{"compound": "ZnAg2Ba2O2Se2", "space_group": "I4/mmm, #139", "method": "r2SCAN", "field gradient Vzz (Zn) [×10²¹ V/m²]": 13.3, "field gradient's asymmetry (Zn)": 0.00, "quadrupole coupling size (Zn) [MHz]": 39.2, "highest NQR line (Zn) [MHz]": 11.8, "field gradient Vzz (O) [×10²¹ V/m²]": 8.10, "field gradient's asymmetry (O)": 0.42}
{"compound": "R-3m HgIn(01-12) on Fm-3m K2Te(111)", "method": "r2SCAN+rVV10", "shortest distance across [Å]": 3.23, "interface dipole [eV]": 2.12}
{"compound": "Gd2Hf2O7", "space_group": "Fd-3m", "method": "derived from displacements and Berry phases for the dielectric response (r2SCAN)", "mean frequency of the polar vibrations [cm⁻¹]": 118}
{"compound": "Ga2U", "space_group": "P6/mmm, #191", "method": "r2SCAN", "net moment [μB/atom]": 0.00, "observed": "saturation moment per atom = 0.9033 μB (4.2 K, spontaneous magnetization)"}